First-principles data

Q: What does DFT-PBE give for Lu2InGaO6 (P-6m2)?
A: The hole effective mass (harmonic mean over directions) is 1.188 mₑ, the G_Hill is 66.05 GPa, the E_Hill is 174.0 GPa, the C11 is 245.5 GPa and the C12 is 124.8 GPa.

Task: estimate the DFT-r2SCAN result for Tl2Sr2CaCu2O8 (I4/mmm).
Answer: volume per atom 14 Å3/atom

Q: What does DFT-r2SCAN give for Li4PdH4 (I4/mmm)?
A: The crystallographic density Dx is 2.79 g cm⁻³, the energy above the convex hull of competing phases is 9 meV/atom, the cohesive energy per atom is 2.65 eV atom⁻¹ and the total DOS at the Fermi energy is 0.04 per eV per atom.

Q: What does DFT-r2SCAN give for K2NaCl3 (Cmmm)?
A: The crystallographic density Dx is 2.01 g cm⁻³, the energy above the convex hull of competing phases is 38 meV/atom and the cohesive energy per atom is 3.27 eV atom⁻¹.

Task: estimate the DFT-r2SCAN result for RuCuAl2 (P4/mmm).
Answer: lowest optical phonon frequency at Γ (imaginary shown as negative) 146.2 cm⁻¹

In the lab, LiMnCrF6 (trigonal, P321) shows a density of 3.698 g/cm³ (X-ray density).
Q: What does DFT-PBE give for LiMnCrF6 (C2/c)?
A: The crystallographic density Dx is 2.86 g cm⁻³, the energy above the convex hull of competing phases is 30 meV/atom and the cohesive energy per atom is 4.43 eV atom⁻¹.

Measurements on Mg2Sn (Fm-3m) at ambient pressure find a shear modulus of 34.2 GPa (single crystal, isotropic average of measured single-crystal elastic constants), a C11 of 82.4 GPa (300 K), a C12 of 20.8 GPa (sound velocities) and a C44 of 36.6 GPa.
Task: estimate the DFT-PBEsol result for antifluorite Mg2Sn (P = 0.5 GPa).
Answer: D(E) averaged from about 0.2 eV below to about 0.2 eV above EF 0.078 states/eV per atom, G_Hill 29.32 GPa, E_Hill 72.58 GPa, C11 79.45 GPa, C12 29.42 GPa and C44 32.60 GPa

Task: estimate the DFT-r2SCAN result for KGdZr4S6 (P-3m1).
Answer: crystallographic density Dx 5.18 g cm⁻³, energy above the convex hull of competing phases 183 meV/atom, cohesive energy per atom 5.55 eV atom⁻¹ and total DOS at the Fermi energy 0.37 per eV per atom

Q: What does DFT-PBE give for Rh2ZrIn (Fm-3m)?
A: The crystallographic density Dx is 9.90 g cm⁻³, the cohesive energy per atom is 5.71 eV atom⁻¹ and the total DOS at the Fermi energy is 1.07 per eV per atom.

Task: estimate the DFT-r2SCAN result for NaLaMgWO6 (P21).
Answer: crystallographic density Dx 6.44 g cm⁻³, energy above the convex hull of competing phases -26 meV/atom and cohesive energy per atom 6.09 eV atom⁻¹

Task: estimate the DFT-r2SCAN result for HoLuO3 (Pnma).
Answer: crystallographic density Dx 9.67 g cm⁻³ and energy above the convex hull of competing phases 82 meV/atom

Task: estimate the DFT-PBE result for Na2BeH4 (Fddd).
Answer: heat of formation -0.2 eV atom⁻¹

Task: estimate the r2SCAN+U+rVV10 result for Mn2CrCl6 (Pnnm).
Answer: volume per atom 22 Å3/atom

Task: estimate the DFT-PBEsol result for CuAu-ordered InGaSb2.
Answer: crystallographic density Dx 5.631 g cm⁻³, average nearest-neighbour interatomic distance 2.707 Å, length of lattice vector a 4.464 Å, unit-cell edge length c 6.335 Å and ⟨d⟩ from the Sb site to its 4 NNs 2.738 Å

Q: What does MACE-MPA-0+D3(BJ) (machine-learned potential) give for a two-dimensional crystal of Ge2AsP (Cm) (2L)?
A: The cleavage energy Ecl is 0.5 J/m^2.

Q: What does rev-vdW-DF2 give for ZrSiC2 (R3m)?
A: The theoretical minimum direct band gap is 0.971 eV.

Task: estimate the DFT-r2SCAN result for NaCa2Sn2Bi (P4/mmm).
Answer: heat of formation -0.5 eV atom⁻¹

Task: estimate the DFT-PBEsol result for PbHgO2 (R-3m).
Answer: lowest optical phonon frequency at Γ (imaginary shown as negative) 42.88 cm⁻¹

Q: What does PBEsol+DMFT at 600 K give for BaNiN (Pnma)?
A: The relative DMFT spectral weight of the magnetic ions at the poorer gap edge (taken as 0 for no gap or a gap set by a wide band) is 0.0 %.

Task: estimate the DFT-PBEsol result for InAl2P3 (P3m1).
Answer: volume per atom 22 Å3/atom

Q: What does r2SCAN+rVV10 give for BaPb3Cl8 (I4/mmm)?
A: The magnetization M is 0.0 Bohr magnetons per atom.

Q: What does r2SCAN+U give for Mn2VO4 (I4_1/amd)?
A: The heat of formation is -2.2 eV atom⁻¹.

Task: estimate the r2SCAN+U result for double perovskite Ca2CrSbO6.
Answer: heat of formation -2.6 eV atom⁻¹

Task: estimate the DFT-PBEsol result for AuInGa (F-43m) (remark: doubtful).
Answer: D(E) averaged from about 0.4 eV below to about 0.4 eV above EF 0.301 states/eV per atom